## C18H15AgN4O4 (P-1)
r2SCAN+rVV10 results
volume: 9.6 Å³ per atom
expt.: volume 10.20 Å³/atom (294 K, diffraction)

## Pt₅Cu₂Al₇ (Cmmm, No. 65)
DFT-PBEsol results
volume: 14.0 Å³ per atom

## WNi₉Si₂ (P4/mmm, No. 123)
DFT (r2SCAN) results
volume: 10.8 Å³ per atom

## ScTe (P63/mmc)
hybrid DFT (HSE06) results
volume: 25.0 Å³ per atom
expt.: volume 24.71 Å³/atom (293 K, diffraction)

## Sn₂GeSi₂ (R-3m, No. 166)
PET-MAD-S 1.6 (machine-learned potential) results
volume: 26.2 Å³ per atom

## ScPd₂Au (P4/mmm, No. 123)
r2SCAN+rVV10 results
volume: 16.0 Å³ per atom

## AgCuZnSnSe4 (I-4)
r2SCAN+rVV10 results
volume: 24.3 Å³ per atom

## NbO(PO4) (C2/m)
DFT (r2SCAN) results
volume: 13.3 Å³ per atom
expt.: NbO(PO4) (P4/n): volume 11.97 Å³/atom (diffraction)

## BaCdS₂O₈ (R-3, No. 148)
MACE-MPA-0 (machine-learned potential) results
volume: 14.3 Å³ per atom

## V₄Ni (C2/m, No. 12)
r2SCAN+rVV10 results
volume: 12.5 Å³ per atom

## SnGeTeS₃ (P1, No. 1)
PET-MAD-S 1.6+D3(BJ) (machine-learned potential) results
volume: 27.9 Å³ per atom

## In₂TeS (Pmn2₁, No. 31), uniaxial [001] strain of -1%
DFT-PBEsol results
remark: doubtful: it relaxed to a cell whose proportions differ from the given one's by over 8%
volume: 27.5 Å³ per atom

## Ir₂Ni₂Ge₃Si (Pm, No. 6)
DFT-PBEsol results
volume: 14.2 Å³ per atom

## CuHfF₆ (C2/m, No. 12)
DFT (r2SCAN) results
volume: 15.6 Å³ per atom

## MgGaN (P4/nmm)
r2SCAN+D4 results
volume: 12.4 Å³ per atom

## CaAl₂SiS₆ (P1, No. 1)
DFT (r2SCAN) results
volume: 23.1 Å³ per atom

## GeBr₂Cl₂ (F-43m, No. 216)
r2SCAN+D4 results
volume: 33.8 Å³ per atom

## Nd₂MgZnAs₂O₂ (P-4m2, No. 115)
r2SCAN+rVV10 results
volume: 18.8 Å³ per atom

## L12 Mg3In (Pm-3m)
hybrid DFT (HSE06) results
volume: 22.6 Å³ per atom

## La₃Pd₃O₁₁ (Pn-3, No. 201)
DFT (r2SCAN) results
volume: 12.4 Å³ per atom

## CsGdZnSe₃ (Cmcm, No. 63)
r2SCAN+rVV10 results
volume: 30.1 Å³ per atom
expt.: volume 30.14 Å³/atom (153 K, diffraction)

## Li₂(BF₄)F (I4₁/amd, No. 141)
DFT (r2SCAN) results
volume: 9.9 Å³ per atom

## MgZnO₂ (R3m, No. 160), under 4 GPa
DFT (r2SCAN) results
volume: 11.5 Å³ per atom

## K₃Mg₂CdF₉ (P-3m1, No. 164)
DFT (r2SCAN) results
volume: 13.9 Å³ per atom

## TmNi₂Al₃ (P6/mmm, No. 191)
DFT (r2SCAN) results
volume: 15.3 Å³ per atom

## Ta₂Rh₅Al (Pbam, No. 55)
DFT (r2SCAN) results
volume: 14.5 Å³ per atom

## RbAlTiO₄ (Pna2₁, No. 33)
DFT (r2SCAN) results
volume: 17.1 Å³ per atom

## Sc₅Bi₄Se (Immm, No. 71)
DFT (r2SCAN) results
volume: 25.9 Å³ per atom

## Ba₂Mg₆In (P-3m1, No. 164)
PET-OMat-S (machine-learned potential) results
volume: 30.7 Å³ per atom

## CaV₄O₉ (P4/n, No. 85)
hybrid DFT (HSE06) results
volume: 12.6 Å³ per atom
expt.: volume 12.42 Å³/atom (diffraction)

## InO (I4/mmm, No. 139)
DFT (r2SCAN) results
volume: 18.3 Å³ per atom

## NbV₂Rh₃ (P4/mmm, No. 123)
DFT (r2SCAN) results
volume: 14.1 Å³ per atom